Q: What does DFT-PBE give for In10GaSn in C2?
A: The lattice constant a is 11.54 Å, the b lattice parameter is 5.757 Å, the c lattice constant is 10.25 Å, the crystal density is 6.840 g/cm^3, the mean nearest-neighbour (NN) spacing is 3.312 Å and the conventional unit cell angle β is 107.6 deg.

Q: What does r2SCAN+rVV10 give for CsK2YCl6 in Fm-3m?
A: The magnetization M is 0.00 μ_B/atom.

Q: What does PBEsol, fully quasi-harmonic give for Cs4SrCl6 in R-3c?
A: The PBEsol orientation-averaged coefficient of linear thermal expansion α at room temperature in the full quasiharmonic approximation is 76.2 ppm/K.

Q: What does DFT-PBEsol give for PtAg in I41/amd?
A: The electronic DOS in a window of about ±0.2 eV centered on the Fermi energy is 0.721 states/eV per atom, the mean Fermi velocity ⟨v_F⟩ is 3.274 10⁵ m/s, the isotropically averaged Drude plasma energy is 4.309 eV, the intraband plasma energy for polarisation parallel to the basal plane is 4.288 eV, the ω_p ∥ c is 4.349 eV and the direction-averaged ρλ is 13.71 10⁻¹⁶ Ω m².

Q: What does DFT-r2SCAN give for La2Pt2Al in Immm?
A: The E_form is -1.11 eV per atom.

Q: What does a fit to the RPA's screening (on r2SCAN's bands) give for elpasolite Cs2NaSbCl6?
A: The range-separation parameter μ is 1.22 Å⁻¹.

Q: What does DFT-r2SCAN give for Li6SrON2 in P-3m1?
A: The V/N is 10.2 Å³/atom.

Task: estimate the a fit to the RPA's screening (on r2SCAN's bands) result for PbICl in Pnma.
Answer: range-separation parameter μ 1.21 Å⁻¹

Task: estimate the DFT-r2SCAN result for CaZrNbN3 in P3m1.
Answer: E_form -1.57 eV per atom

Task: estimate the MACE-MPA-0 (machine-learned potential) result for Ga2AlPAs2 in P3m1 ((0001) plane strained biaxially by +1%).
Answer: strain energy per atom 2.245 meV per atom and direction-averaged in-plane stress σ_ip (positive for tension) 1.570 GPa

Q: What does DFT-PBEsol give for Na7Pd4As in P3m1?
A: The V/N is 24.4 Å³/atom.

Task: estimate the DFT-PBE result for Zr5RuSb3 in P6_3/mcm.
Answer: crystal density 7.94 g/cm^3, decomposition energy ΔE_d (compound minus competing phases) 46 meV per atom, E_coh 5.73 eV per atom and DOS at E_F 1.04 per eV per atom

Q: What does DFT-PBE give for A15 Nb3Ir?
A: The V/N is 17.2 Å³/atom.
Experiment gives it a volume of 16.89 Å³/atom (diffraction).

Q: What does PET-OMat-S (machine-learned potential) give for B2 ScRu in Pm-3m?
A: The E_form is -0.50 eV per atom.
Experiment gives it a formation enthalpy of -89 kJ/mol, or -0.4612 eV/atom (powder, direct synthesis calorimetry).

Q: What does PBE+D3(BJ) give for TiMoTe4 in P2_1/m ((001) plane strained biaxially by -1.5%)?
A: The electronic DOS in a window of about ±0.4 eV centered on the Fermi energy is 0.458 states/eV per atom, the strain energy per atom is 4.679 meV per atom and the direction-averaged in-plane stress σ_ip (positive for tension) is -1.731 GPa.

Q: What does DFT-PBE give for the point defect Mn(Co) in B2 CoAl (on 1 of 16 sublattice sites)?
A: The electronic DOS in a window of about ±0.4 eV centered on the Fermi energy is 0.501 states/eV per atom.